Computed values

We ran r2SCAN on TiMoGe4 (space group No. 65) and found that its ε2^inter(0.5 eV) is 30, its ε2^inter(0.75 eV) is 28, its ε2^inter(1 eV) is 30, its ε2^inter(1.25 eV) is 31, its ε2^inter(1.5 eV) is 32 and its ε2^inter(2 eV) is 25.
We ran r2SCAN+rVV10 on C3H5BrN2O (space group No. 14) and found that its volume is 10.9 Å^3/atom. In experiments on C3H5BrN2O (P21/c), the volume is 11.36 Å³/atom (173 K, diffraction).
When AsP5 (space group No. 8) is calculated with r2SCAN+rVV10 and r2SCAN (remark: signs depend on the cell's orientation), the d11 coefficient is 2.8 pC/N, the d12 coefficient is -0.7 pC/N, the d13 coefficient is 0.6 pC/N, the d15 coefficient is -1.8 pC/N, the d24 coefficient is 0.3 pC/N and the d26 coefficient is 2.5 pC/N.
We ran r2SCAN+rVV10 on rhombohedral AlF3 (0001) covered by tetragonal Ca3BN3 (110) and found that its work of separation is 1.83 J/m2, its shortest film–substrate distance is 1.77 angstrom and its interface dipole barrier is -3.16 eV.
When Na2CaUSe4 (space group P2/m) is calculated with r2SCAN+rVV10, the magnetic moment per atom is 0.00 μB/atom.
We ran r2SCAN on Ti3Ru4Ga (space group No. 166) and found that its reflectance at 450 nm is 60 %, its reflectance at 550 nm is 59 %, its reflectance at 633 nm is 58 % and its reflectance at 650 nm is 57 %.
When LaY(AsO4)2 (space group No. 82) is calculated with r2SCAN, the constant-volume specific heat capacity at 298 K is 0.436 J g⁻¹ K⁻¹.
We ran SevenNet-l3i5+D3(BJ) (machine-learned potential) on In2Se2S3 (space group C2/m) (remark: doubtful: the cell and its end members may not have kept one structure) and found that its ΔH_mix relative to In2Se5 (C2/m) and In2S5 (C2/m) is -9.556 meV/atom.
We ran PBEsol on Mg2GeSiSb4 (space group No. 82) (remark: doubtful) and found that its ε∞ (isotropic average) is 14.87 and its zero-frequency electronic refractive index (directional average) is 3.856.
When the (110) surface of Zr21S8 (space group I4/m) (ending in Zr over S) is calculated with r2SCAN, the workfunction is 3.63 eV.
We ran r2SCAN on Ag13(AsO4)3I4 (space group No. 11) and found that its enthalpy of formation is -0.64 eV/atom.
We ran HSE06 + SOC on electrons in SnGeTe2 (space group R-3m) and found that its thermopower at 600 K for a doping level of 1e+18 cm⁻³ is -40 uV/K, its thermopower at 600 K for a doping level of 1e+19 cm⁻³ is -297 uV/K, its thermopower at 600 K for a doping level of 1e+20 cm⁻³ is -202 uV/K and its thermopower at 600 K for a doping level of 1e+21 cm⁻³ is -128 uV/K.
We ran r2SCAN on LiCuAl2Se2S2 (space group No. 5) (1 + 1 superlattice) and found that its enthalpy of formation is -1.12 eV/atom.
When HgZn4S3Se2 (space group No. 44) (+2.4% biaxial strain in the (100) plane) is calculated with PET-OMat-S (machine-learned potential), the volume is 23.5 Å^3/atom.
We ran r2SCAN+U on NiV3(PO4)4 (space group No. 6) and found that its shear modulus μ is 54.6 GPa, its modulus of elasticity is 129 GPa, its ν is 0.18, its crystallographic density Dx is 3.63 g cm⁻³, its bulk modulus under hydrostatic loading is 67.8 GPa and its universal elastic anisotropy index is 0.42.
We ran r2SCAN on BaNiScSe3 (space group No. 12) and found that its largest on-site spin moment (sphere-integrated) is 0.85 μ_B.
When Cr(OH)3 (space group No. 148) is calculated with r2SCAN+U, the average QTAIM charge of Cr is 1.93 e, the average QTAIM charge of O is -1.26 e and the average QTAIM charge of H is 0.62 e.
When aluminum monosulfide (space group No. 194) (at 1.5 GPa) is calculated with HSE06+D3, the volumetric change is -5.208 %.
When the point defect Vac_Se in MgZnSe2 (space group No. 26) (site 2a at 0 0.17 0.38) is calculated with HSE06, the ε(2+/0) − Ev is 1.74 eV, the Ec − ε(2+/0) is 1.26 eV, the ε(0/1-) − Ev is 2.94 eV and the Ec − ε(0/1-) is 0.06 eV.
We ran r2SCAN+SOC on SrMgAuSiGe (space group No. 20) and found that its enthalpy of formation is -0.57 eV/atom.
When copper bismuthate (space group No. 108) is calculated with r2SCAN+U, the largest on-site spin moment (sphere-integrated) is 0.64 μ_B, the mean spin-splitting energy over the uppermost 1 eV of the occupied bands is 0.004 eV, the mean spin splitting ⟨ΔEs⟩ of the empty bands (lowest 1 eV) is 0.002 eV and the ΔE (lowest non-altermagnetic order minus lowest altermagnetic order) is 2.2 meV per magnetic atom. Measurements on Bi2CuO4 (P4/ncc) find an ordered moment of 0.85 μB (for Cu, by neutron diffraction).
When CsBiTe2 (space group No. 160) is calculated with PBEsol (remark: doubtful), the harmonic mean of the directional hole effective masses is 1.572 mₑ.
When Na3LiNiTeO6 (space group No. 5) is calculated with r2SCAN+U, the electron effective mass at 15° from [101] is 0.47 mₑ, the me* along b is 0.48 mₑ and the electron effective mass at 14° from [10−1] is 0.50 mₑ.
We ran r2SCAN with HSE06 band edges on the point defect B_Si in tetragonal silicon disulfide (space group No. 122) (remark: further charges may be stable) and found that its ε(1+/0) − Ev is 0.94 eV, its Ec − ε(1+/0) is 3.26 eV, its ε(0/1-) − Ev is 1.02 eV and its Ec − ε(0/1-) is 3.18 eV.
We ran r2SCAN on a neutral K interstitial in KMnF4 (space group P21/c) (24-atom cell, from the pure elements) (remark: doubtful) and found that its ΔEf is -0.59 eV.
We ran HSE06 + SOC on hole transport in MgCd2ZnO4 (space group No. 74) and found that its peak thermoelectric power factor per relaxation time at 300 K is 51 ×10¹⁰ W/(m K² s), its peak thermoelectric power factor per relaxation time at 600 K is 110 ×10¹⁰ W/(m K² s) and its peak thermoelectric power factor per relaxation time at 900 K is 140 ×10¹⁰ W/(m K² s).
When Mg vacancy in MgO2 (space group Pa-3) is calculated with r2SCAN with HSE06 band edges (remark: further charges may be stable), the E_ZPL (electron capture, initial charge -1) is 3.88 eV, the dFC (electron capture, initial charge state -1) is 0.55 eV, the mean phonon energy ħω for electron capture at q = -1 is 81 meV, the lower bound on the HR factor for electron capture at charge -1 is 6.8, the classical electron capture barrier ΔEb (initial charge -1) is 5.08 eV and the luminescence peak if a centre of charge -1 captures an electron radiatively is 3.34 eV.
When W2MoSe3STe2 (space group No. 1) (P1 order with 46% unlike pairs) is calculated with HSE06+D3, the crystallographic density Dx is 8.520 g cm⁻³, the mean distance to the closest neighbouring atom is 2.506 angstrom, the lattice parameter along the a axis is 6.638 angstrom, the b-axis lattice constant is 6.983 angstrom and the c-axis lattice parameter is 8.768 angstrom.
When Li5NBr2 (space group Immm) is calculated with r2SCAN, the distance between the nearest lithium and nitrogen atoms is 1.91 angstrom and the distance between the nearest lithium and bromine atoms is 2.67 angstrom.
When MoCrMn4 (space group No. 216) is calculated with r2SCAN + SOC, the magnetic anisotropy energy density is 2.45 MJ/m³ and the magnetic anisotropy energy (MAE) is 0.25 meV per magnetic atom.
When Na4VS4 (space group No. 121) is calculated with r2SCAN+rVV10, the enthalpy of formation is -1.19 eV/atom.
When gillespite I (BaFeSi4O10) is calculated with HSEsol, the calculated band gap is 4.21 eV.